Simulation summary

GaAl3Fe2 [C2]
functional: DFT (r2SCAN)
E_f: -0.1 eV/atom

bunsenite (NiO)
functional: r2SCAN+D4
E_f: -1.2 eV/atom
experiment: formation enthalpy = -240 kJ/mol (rock salt)

Ba2PbIrO6 [C2/m]
functional: DFT (r2SCAN)
E_f: -1.9 eV/atom

Ga2Mn5O8 [I-42m]
functional: r2SCAN+U
E_f: -1.9 eV/atom

rock-salt CrN
functional: rev-vdW-DF2
E_f: -0.6 eV/atom
experiment: formation enthalpy = -125 kJ/mol (face centred cubic)

Al2NiAgTi2 [P-6m2]
functional: DFT (LDA)
E_f: -0.3 eV/atom

AlInAs2 [Pna2_1]
functional: r2SCAN+rVV10
E_f: -0.5 eV/atom

Mg3TaRh4 [R-3m]
functional: DFT (PBEsol)
E_f: -0.6 eV/atom

Tl3Cu2Br4Cl2 [I4/mmm]
functional: r2SCAN+rVV10
E_f: -0.8 eV/atom

InCuNi2 [P4/mmm]
functional: SCAN
E_f: 0.0 eV/atom

C6ON2S4F [Cmc2_1]
functional: r2SCAN+rVV10
E_f: 0.0 eV/atom

PbAgCs2F6 [Fm-3m]
functional: DFT (PBEsol)
E_f: -2.2 eV/atom

Ta4NbB6 [Cmmm]
functional: DFT (r2SCAN)
E_f: -0.9 eV/atom

InMgY6 [Pm-3]
functional: DFT (r2SCAN)
E_f: -0.1 eV/atom

Au3Lu2Y [P4/mmm]
functional: SevenNet-l3i5 (machine-learned potential)
E_f: -0.9 eV/atom

Zn2MoO7Se [P2_1]
functional: optB88-vdW
E_f: -1.6 eV/atom

SnCo2Mn [P4/mmm]
functional: vdW-DF2
E_f: 0.1 eV/atom
experiment: SnCo2Mn (Fm-3m): formation enthalpy = -62.5 kJ/mol (at 298 K, by direct synthesis calorimetry)

NbMnRu2 [P4/mmm]
functional: DFT (r2SCAN)
E_f: -0.3 eV/atom

CuCo3 [P-6m2]
functional: DFT (r2SCAN)
remark: doubtful: it includes the strain energy of another functional's geometry
E_f: 0.1 eV/atom

In2AgAsSe2 [I-4m2]
functional: DFT (PBEsol)
E_f: -0.3 eV/atom

C10H8BrNO2S [P-1]
functional: rVV10
E_f: -0.1 eV/atom

Ta3Ti4HfN8 [R-3m]
functional: DFT (r2SCAN)
E_f: -1.6 eV/atom

NbNiCsO2F4 [C2]
functional: r2SCAN+U
E_f: -2.9 eV/atom

KY2CuS4 [Cmcm]
functional: DFT (r2SCAN)
E_f: -1.9 eV/atom

RuGeSi [P4/nmm]
functional: DFT (PBEsol)
E_f: -0.4 eV/atom

MnAg2SiS3Se [Cm]
functional: DFT (LDA)
E_f: -0.3 eV/atom

C13H15CuN3O6S [P-1]
functional: r2SCAN+rVV10
E_f: -0.4 eV/atom

AlPd2Ba5O11 [Pnma]
functional: DFT (r2SCAN)
E_f: -2.3 eV/atom

PaTh2Sr3P6 [C2/m]
functional: r2SCAN+rVV10
E_f: -1.6 eV/atom

Al3P2As [Pmn2_1]
functional: PET-OMAD-S (machine-learned potential)
E_f: -0.5 eV/atom

FePtIrTe5 [P3m1]
functional: DFT (r2SCAN)
E_f: -0.3 eV/atom

BiPtSb [P2_13]
functional: r2SCAN+rVV10
E_f: -0.4 eV/atom